Simulation summary

Crystal & Symmetry & Case & Method & Remark & Result & measured \\
\hline
tungsten molybdenum oxide W4MoO12 & No. 1 & - & r²SCAN+U & - & energy separation to the next valence band of the same spin 0.04 eV & - \\
4H-Au & - & - & LDA+SOC & - & mean atomic volume 16 Å3/atom & Au (Fm-3m): volume = 16.88 Å³/atom (293 K, diffraction) \\
intermetallic Y2TiRh2 & No. 15 & - & DFT (r2SCAN) & - & magnetization M 0.0 μB/atom & - \\
mercury tin iodide HgSn2I4 & No. 166 & - & r²SCAN+rVV10 & - & convex hull distance ΔE_hull 55 meV/atom; E_coh 2.32 eV per atom; ρ 5.55 g cm⁻³; heat of formation with spin-orbit effects included -0.364 eV per atom & - \\
rhombohedral Bi2Te3 & - & missing Bi atom (VBi), in the growth environment that most promotes this defect & r²SCAN+rVV10 with HSE06 band edges & - & formation energy at the VBM for charge state +3 0.97 eV; formation energy at the VBM for charge state +2 1.11 eV; formation energy at the VBM for charge state +1 0.87 eV; formation energy at the VBM for charge state -1 1.90 eV; formation energy at the VBM for charge state -3 2.07 eV & - \\
bismuth nickel vanadium oxide BiNiV2O8 & No. 164 & - & r²SCAN+U & - & shortest V–O bond length 1.61 Å; shortest Ni–O bond length 2.04 Å; shortest Bi–O bond length 2.29 Å & - \\
Zr3TaSe8 & R-3m & - & r²SCAN+rVV10 & metallic, and in good metals electrons carry most of the heat & K/G 1.84; longitudinal sound velocity 3.25 km s⁻¹; v_t 1.82 km s⁻¹; average sound velocity 2.03 km s⁻¹; T_Debye 206 K; minimal lattice thermal conductivity (k_min) 0.45 W m⁻¹ K⁻¹ & - \\
LaCoGe2 & Cmcm & - & DFT (r2SCAN) & - & upper limit of the phonon spectrum 269 cm⁻¹; average phonon frequency ⟨ω⟩ 149 cm⁻¹; Debye temperature from the mean phonon frequency 285 K; width of the largest phonon bandgap 8 cm⁻¹; vibrational energy at 0 K 27.6 meV/atom; specific isochoric heat capacity c_v at T = 298 K 0.277 J g⁻¹ K⁻¹ & - \\
A-La2O3 & - & complex of a N-on-O substitution and a Si-on-La substitution (NO–SiLa) & hybrid DFT (HSE06) & - & binding energy E_b (N_O¹⁻ + Si_La¹⁺ → (N_O–Si_La)⁰, > 0 is attractive) 0.56 eV; binding energy E_b (N_O¹⁻ + Si_La¹⁻ → (N_O–Si_La)²⁻, > 0 is attractive) 0.38 eV & - \\
Zn in place of In at the interface of TiN(001) on InP(001) & - & 1.43×10¹⁴ per cm² & DFT (r2SCAN) & a nearly equal site gives another shift; the Fermi level reaches a band edge; an idealized interface; this method failed its lab check on Si and Ge & ΔΦ_Bn (doped − undoped) 0.67 eV & - \\
Na6CdCl8 & Fm-3m & S on Cl's site, site 24e at 0.24 0 0 & r²SCAN with HSE06 band edges & - & E_ZPL (electron capture, initial charge 0) 3.06 eV; reorganization energy for electron capture by the q = 0 defect 1.14 eV; mean phonon energy ħω for electron capture at q = 0 23 meV; lower bound on the electron–phonon coupling strength (Huang–Rhys S) for electron capture at defect charge 0 48.8; classical ΔE_b for nonradiative electron capture at charge 0 0.81 eV; free-to-bound emission peak (radiative electron capture, initial q = 0) 1.92 eV & - \\
Cu2MgSiSeS3 & No. 8 & missing Se atom (VSe) & r²SCAN with HSE06 band edges & - & number of unpaired spins in charge state +2 0.00; number of unpaired spins in charge state 0 0.00; number of unpaired spins in charge state -1 1; number of unpaired spins in charge state -2 0.00 & - \\
MnInBr2F & No. 123 & - & r²SCAN+U+rVV10 & - & hole effective mass m_h* in the (001) plane 0.36 mₑ; hole effective mass along c 0.43 mₑ & - \\
K2Li2TeSe & No. 99 & - & r²SCAN+rVV10 & - & hole effective mass m_h* in the (001) plane 0.75 mₑ & - \\
KCeSiS4(001) & No. 11 & top layer K, then S, from the bulk band edges & r²SCAN+rVV10 & - & CBM depth below vacuum 2.2 eV & - \\
silver copper aluminum fluoride Ag2CuAlF6 & No. 12 & - & r²SCAN with spin–orbit coupling & - & spin-splitting energy ΔE (VB) 0.00 meV; linear-in-k valence-band spin-splitting parameter 0.00 eV Å; CB spin splitting 0.00 meV; conduction band spin splitting parameter α_c 0.00 eV Å & - \\
BiCrBO5 & No. 15 & - & hybrid DFT (HSE06) & - & calculated smallest direct band-gap energy E_g,dir 0.56 eV & - \\
strontium manganese zirconium nitride SrMnZrN3 & - & (110) surface slab, ≈9-Å-thick layer with the outermost Sr substituted by Ba, indices in the ordered crystal's lattice basis & hybrid DFT (HSE06) & - & calculated E_g 0.9 eV & - \\
intermetallic Ba2AgZn & No. 123 & - & DFT (r2SCAN) & - & resistivity–mean free path product along the worst axis 13.1 ×10⁻¹⁶ Ω m² & - \\
Rb10K9In(N3)20 & No. 1 & - & r²SCAN+rVV10 & - & formation energy -0.2 eV per atom & - \\
LaCCl & No. 12 & - & DFT (r2SCAN) & - & magnetization M 0.0 μB/atom & - \\
lanthanum nickel zinc nitride LaNiZnN & No. 129 & - & DFT (r2SCAN) & - & shortest Ni–N bond length 1.80 Å; shortest La–N bond length 2.39 Å; shortest Ni–Zn bond length 2.41 Å & - \\
tungsten iron boride WFeB2 & No. 62 & - & DFT (r2SCAN) & - & mean atomic volume 9 Å3/atom & - \\
ScMo2O7F & No. 13 & - & r²SCAN shifted to the HSE06 gap & - & photon energy hν at the 1 per micron onset of direct absorption 4.53 eV; calculated absorption threshold measured from the band-gap energy 0.57 eV; photon energy hν at the 10 per micron onset of direct absorption 4.77 eV; α_dir(589 nm) 0.00 per μm; photovoltaic efficiency limit of a 0.5 μm film from direct optical transitions 0.0 % & - \\
cesium bismuth vanadium iodide CsBiVI6 & No. 149 & - & r²SCAN+U+rVV10 & - & saturation magnetic polarisation J_s 0.081 T & - \\
barium vanadium oxide Ba2V2O7 & No. 12 & p-type conduction & r²SCAN with spin–orbit coupling & - & absolute Seebeck coefficient S(T = 300 K) at doping level N = 1e+18 cm⁻³ 699 uV/K; absolute Seebeck coefficient S(T = 300 K) at doping level N = 1e+19 cm⁻³ 501 uV/K; absolute Seebeck coefficient S(T = 300 K) at doping level N = 1e+20 cm⁻³ 307 uV/K; absolute Seebeck coefficient S(T = 300 K) at doping level N = 1e+21 cm⁻³ 135 uV/K & - \\
LuFCl2 & No. 15 & - & DFT-PBEsol & - & mean atomic volume 19 Å3/atom & - \\
barium lanthanum tantalum oxide Ba2LaTaO6 & No. 12 & Zr-on-La substitution (ZrLa) & r²SCAN with HSE06 band edges & further charges may be stable & number of unpaired spins in charge state +1 0.00; number of unpaired spins in charge state 0 1 & - \\
Cu2CdSiTe2Se2 & No. 42 & temperature: 600, carriers: electrons, doping: 19 & r²SCAN's bands with HSE06's correction to the gap (with spin-orbit coupling) & - & calculated band gap in the presence of spin-orbit coupling 1.08 eV & - \\
NbPt & Pmma & -0.8% uniaxial strain along [001] & DFT (r2SCAN) & - & lowest optical-branch frequency at the BZ center (negative for an imaginary mode) 81.29 cm⁻¹ & - \\
Tl2UI4F2 & No. 12 & - & r²SCAN+U & - & saturation magnetic polarisation J_s 0.072 T & - \\
intermetallic NbWPt6 & No. 187 & - & DFT (r2SCAN) & - & minimum Pt–Pt interatomic distance 2.69 Å; shortest Nb–Pt bond length 2.77 Å; shortest W–Pt bond length 2.77 Å & - \\